First-principles data

Task: estimate the DFT-HSE06 result for the (010) surface of Ni3Sb2As2 (space group P21/c) (9.5 Å film) (remark: doubtful: it includes the strain energy of another functional's geometry).
Answer: specific surface energy 0.81 J/m^2

Task: estimate the DFT-r2SCAN result for Au4InSnSb2 (space group I4/mmm).
Answer: number of electrons in occupied 5d states per Au atom 9.6, centroid of the occupied Au 5d PDOS (EF = 0) -4.83 eV, number of electrons in occupied 5s states per In atom 1.6, centroid of the occupied In 5s PDOS (EF = 0) -5.07 eV, number of electrons in occupied 5p states per In atom 1.8 and centroid of the occupied In 5p PDOS (EF = 0) -3.80 eV

Experimentally, Na2Mg(CO3)2 (R-3) has a bulk modulus of 68.6 GPa (single crystal, synchrotron single-crystal XRD in a diamond-anvil cell).
Task: estimate the DFT-r2SCAN result for eitelite Na2Mg(CO3)2.
Answer: incompressibility 76 GPa

Task: estimate the DFT-r2SCAN result for a (001)-oriented surface of Au2AgAl (space group No. 123) (Au termination above Al and, on the other side, Ag termination above Au).
Answer: surface energy γ̄ (mean of top and bottom surfaces) 1.06 J/m^2 and half the trace of the mean surface stress tensor (tensile positive) 1.8 N/m

Task: estimate the r2SCAN with HSE06 band edges result for an aluminum atom occupying a titanium lattice site in Mg6TiO8 (space group No. 225) (at the defect's most favorable μ limit) (remark: further charges may be stable).
Answer: formation energy at the VBM for charge state +1 1.80 eV and formation energy at the VBM for charge state -1 2.63 eV

Task: estimate the DFT-PBEsol result for a (11-20)-oriented surface of SrBeSbH (space group No. 156) (4.2 Å thin film).
Answer: E_vac − E_VBM 4.37 eV

Q: What does DFT-r2SCAN give for alpha-YAl3?
A: The absorption cross section per unit volume of a small sphere in water from 400 to 700 nm is 9.5 μm²/μm³ and the absorption cross section per unit volume of a small sphere in water from 700 to 1350 nm is 4.3 μm²/μm³.

Q: What does r2SCAN+rVV10 give for ordered SnGe0.5Si0.5O3 (space group No. 146)?
A: The lowest zone-centre optic mode frequency (negative when imaginary) is 122.3 cm^-1.

Q: What does DFT-r2SCAN give for LaNiOs (space group No. 74)?
A: The D(EF) with spin-orbit interaction is 0.68 per eV per atom and the cohesive energy per atom with spin-orbit coupling (SOC) is 5.60 eV/atom.

Task: estimate the r2SCAN with HSE06 band edges result for a titanium vacancy defect in beta-Bi2Ti4O11 (4i site at (0.12, 0, 0.53), under the growth conditions most favorable for the defect) (remark: By its imaginary polar vibration the perfect crystal would distort at 0 K, and these numbers are for the undistorted form).
Answer: formation energy at the VBM for charge state +2 3.20 eV, formation energy at the VBM for charge state +1 4.06 eV, formation energy at the VBM for charge state 0 4.98 eV, formation energy at the VBM for charge state -1 6.21 eV, formation energy at the VBM for charge state -2 7.86 eV and formation energy at the VBM for charge state -4 9.47 eV

Q: What does r2SCAN+rVV10 give for FeOs2O8 (space group No. 147)?
A: The formation energy from the elements is -1.06 eV/atom.

Task: estimate the DFT-r2SCAN result for HfTiGe (space group No. 139).
Answer: volume scaling exponent of the magnetic moment 2.49 and K 135 GPa